Simulation summary

MS-PBEl predicts that rock-salt HgO (Fm-3m) (started as I4/mmm) has a volume per atom of 14.8 Å³ per atom. When HgO (Imm2) is measured, the volume is 16.13 Å³/atom (diffraction).

r2SCAN predicts that gamma-Cu3Sn (Fm-3m) has an E_form of 0.09 eV per atom. When Cu3Sn (ε) is measured, the formation enthalpy is -31 kJ/mol (298 K).

r2SCAN gives PbTeO3 (P41) (at 300 K) a cutoff frequency for 50% of the phonon heat transport in 100 nm grains of 30 cm^-1 and a cutoff frequency for 90% of the phonon heat transport in 100 nm grains of 297 cm^-1.

r²SCAN+D4 gives Ga6ThTe8 (P-3m1) an interlayer sliding barrier of 1.62 meV/Å² and a sliding energy barrier (higher value if there are two interlayer gaps) of 1.62 meV/Å².

r2SCAN gives TbNi2In (Pmma) an average vacancy-set energy of 1.24 eV.

HSE06+D3 predicts that a neutral Te vacancy in Ag2ZnSnTe4 (I-4) has a total magnetic moment difference (cell with one vacancy minus perfect cell) of 0.00 Bohr magnetons.

r2SCAN predicts that RbAsO2 (rubidium metaarsenite) (Pbcm) has a splitting of the top two valence bands of 0.00 eV.

r²SCAN+U+rVV10 predicts that KNaCoCl4 (P21/m) has a Co–Cl nearest-neighbor distance of 2.25 Å, a Na–Cl nearest-neighbor distance of 2.78 Å and a K–Cl nearest-neighbor distance of 3.01 Å.

r2SCAN predicts that MoCr2Ga (P42/mmc) has an unscreened Drude ħω_p of 3.46 eV, a ħω of the lowest plasmon of 20.09 eV, a fraction of incident sunlight absorbed by an opaque specimen of 42 %, a T_lum (film thickness 10 nm) of 20 % and an average interband contribution to Im(ε) in the 800–2500 nm range of 43.

r2SCAN predicts that an Y–Zn defect pair (Y_Al–Zn_Al) in w-aluminium nitride has a (+/0) donor level above the valence band of -0.16 eV and a (0/-) acceptor level above the valence band of 0.75 eV.

PBEsol+DMFT gives Nb3ReS6Se2 (Imm2) a largest screened d-shell local moment in the paramagnetic phase of 0.232 Bohr magnetons, a largest instantaneous d-shell magnetic moment of 1.703 Bohr magnetons and a quasiparticle mass renormalization of 1.145.

r²SCAN+rVV10 gives Ra2MgBr6 (P21/c) a principal EFG component V_zz at the Ra site of 7.07 ×10²¹ V/m², a Ra-site field-gradient asymmetry parameter of 0.73, a principal EFG component V_zz at the Mg site of 0.60 ×10²¹ V/m², a Mg-site field-gradient asymmetry parameter of 0.78, a magnitude of e²qQ/h at the Mg site of 2.88 MHz and a Mg NQR frequency ν_NQR (highest line) of 0.790 MHz.

r2SCAN gives Zr2Mo3Co (P63/mmc) a N_4d(E_F) of Zr in states/(eV·Zr atom) of 0.75, a N_4d(E_F) of Mo in states/(eV·Mo atom) of 0.67 and a N_3d(E_F) of Co in states/(eV·Co atom) of 0.88.

LDA predicts that Mg2Zn2S3Te (P3m1) has a bulk elastic modulus of 62 GPa.

an optimally tuned hybrid (PBE-based) gives Ag2ZnSnS4 (AZTS) (I-4) a short-range HFX fraction α_SR (tuned) of 27.2 % and a position variance ⟨r²⟩ − ⟨r⟩² of the tuning Wannier function of 2.19 Å².

r²SCAN with HSE06 band edges gives N on O's site in monoclinic GaAlO3 (C2/m) (site 4i at 0.5 0 0.24) an emission bandwidth at room temperature for hole capture by a center of charge -1 of 0.68 eV.